Calculated properties

antiperovskite Sr3NBi; PET-MAD-S 1.6 (machine-learned potential); isotropic average of the lattice thermal conductivity tensor at 300 K: 2.919 W/m·K; isotropic average of the lattice thermal conductivity tensor at 300 K in the absence of isotopic disorder: 2.926 W/m·K
CuTaW2S6 [P63/mcm]; r²SCAN+rVV10; V/N: 16.9 Å^3/atom
O3-NaScO2 [R-3m], +2% biaxial strain in the (0001) plane; PBEsol; a-axis lattice constant: 3.209 angstrom; lattice parameter c: 16.09 angstrom; volumetric mass density: 3.469 g/cc; mean nearest-neighbour distance: 2.220 angstrom; shortest bond length from O to its first coordination sphere: 2.144 angstrom; longest center-to-vertex distance in the O coordination polyhedron: 2.144 angstrom; vs experimental value: unstrained NaScO2 (R-3m): a = 3.166, c = 16.27 Å (diffraction)
CsBr2Cl [Pmma]; HSE06; theoretical smallest valence-to-conduction band separation at the same k-point: 3.28 eV
ZnAl2O4 spinel [Fd-3m], at 12 GPa; PBEsol (remark: without LO-TO splitting); top zone-centre optical mode: 808 cm^-1; vs experimental value: ZnAl2O4 (Fd-3m) at ambient pressure: highest zone-centre phonon = 758 cm⁻¹ (single crystal, Raman)
PbAg2S2 [P-3m1]; vdW-DF-C09; harmonic mean of the directional hole effective masses: 1.036 m_e; polycrystalline shear modulus in the Voigt-Reuss-Hill approximation: 20.64 GPa; Hill-averaged Young's modulus: 56.56 GPa; elastic modulus C11: 99.80 GPa; elastic modulus C12: 63.71 GPa
K2S [Fm-3m], +1% uniaxial strain along [111]; PBEsol; theoretical E_g: 2.32 eV
CaY4As4 [I4/mmm]; r2SCAN; V/N: 27.2 Å^3/atom
HfNbS4 [P2/m], free-standing 2D crystal, 2 layers; PBE+D3(BJ); cleavage energy: 0.53 J m-2
wurtzite BN, -3.6% biaxial strain in the (10-10) plane; PET-OMat-S (machine-learned potential); ΔE vs. the undeformed cell: 52.30 meV/atom; average in-plane stress (σ_xx + σ_yy)/2 (tensile > 0): -41.85 GPa
Ca2MnSF4 [P63/mmc]; r²SCAN+U; volumetric mass density: 3.23 g/cc; E_compound − E_competing phases: 76 meV/atom
rock salt BaS; GW (G0W0 from LDA); theoretical E_g: 3.61 eV; vs experimental value: band gap = 3.78 eV (rock salt, indirect)